Ga2SbAs (space group I-42d); r2SCAN+rVV10 shifted to the HSE06 gap; ordinary index n_o at 589 nm (E ⊥ c): 4.31; n_c(589 nm): 4.33
BiTeO3F (space group Pca2_1); r2SCAN shifted to the HSE06 gap; RI at 589 nm (along a): 2.22; refractive index n_b at 589 nm: 2.22; n_c(589 nm): 2.13
barium gallium uranium bromide (BaGa2UBr8) (space group P2/m); r2SCAN+U shifted to the HSE06 gap; n (λ = 589 nm, E at 40° to c): 1.93; refractive index n_b at 589 nm: 1.96; refractive index at 589 nm for light polarized at 42° to a: 2.04
calcium silver bismuth telluride (CaAgBiTe3) (space group P2_1/m); r2SCAN shifted to the HSE06 gap+SOC; n (λ = 589 nm, E at 24° to c): 3.89; refractive index n_b at 589 nm: 4.02; refractive index at 589 nm for light polarized at 13° to a: 4.55
CsBeH3 (space group C2/m); r2SCAN shifted to the HSE06 gap; n (λ = 589 nm, E at 19° to c): 1.65; refractive index at 589 nm for light polarized at 16° to a: 1.67; refractive index n_b at 589 nm: 1.70
V5O10B2 (space group P2_12_12); r2SCAN+U shifted to the HSE06 gap; RI at 589 nm (along a): 2.27; refractive index n_b at 589 nm: 1.28; n_c(589 nm): 2.17
zinc indium sulfide (ZnIn2S4) (space group P-42m); r2SCAN shifted to the HSE06 gap; ordinary index n_o at 589 nm (E ⊥ c): 2.48; n_c(589 nm): 2.51 [experiment: ZnIn2S4 (R3m): refractive index 2.5 (single crystal, at 480 nm, interference fringes at 10 micrometre wavelength)]
ErI3O9 (space group P2_1/c); r2SCAN shifted to the HSE06 gap; refractive index n_b at 589 nm: 1.99; n (λ = 589 nm, E at 11° to c): 2.03; refractive index at 589 nm for light polarized at 36° to a: 2.10
C12H12N2S2 (space group P2_1); r2SCAN+rVV10 shifted to the HSE06 gap; refractive index n_b at 589 nm: 1.66; n (λ = 589 nm, E at 26° to c): 1.90; refractive index at 589 nm for light polarized at 37° to a: 2.27
BaW2O9Te (space group Pnma); r2SCAN shifted to the HSE06 gap; RI at 589 nm (along a): 2.11; refractive index n_b at 589 nm: 2.23; n_c(589 nm): 2.10
hexagonal HoO3H3; r2SCAN shifted to the HSE06 gap; ordinary index n_o at 589 nm (E ⊥ c): 1.74; n_c(589 nm): 1.77
scandium plutonium chloride (ScPuCl6) (space group C2/m); r2SCAN+rVV10 shifted to the HSE06 gap; refractive index n_b at 589 nm: 1.75; n (λ = 589 nm, E at 29° to c): 1.82; refractive index at 589 nm for light polarized at 45° to a: 1.85
cesium rubidium sodium antimonide (CsRbNaSb) (space group P-3m1); r2SCAN+rVV10 shifted to the HSE06 gap; ordinary index n_o at 589 nm (E ⊥ c): 3.14; n_c(589 nm): 3.07
CrCuGeS4 (space group Imma); r2SCAN shifted to the HSE06 gap; RI at 589 nm (along a): 3.68; refractive index n_b at 589 nm: 3.78; n_c(589 nm): 3.89
CuAgLa2O2S2 (space group P-4m2); r2SCAN shifted to the HSE06 gap; ordinary index n_o at 589 nm (E ⊥ c): 2.62; n_c(589 nm): 2.56
C32H40N2O4 (space group P1); r2SCAN+rVV10 shifted to the HSE06 gap; index of refraction at 589 nm for light polarized almost perpendicular to the ac-plane: 1.61; refractive index at 589 nm for light polarized at 6° to a: 1.76; refractive index (589 nm, nearly ⊥ ab plane): 1.94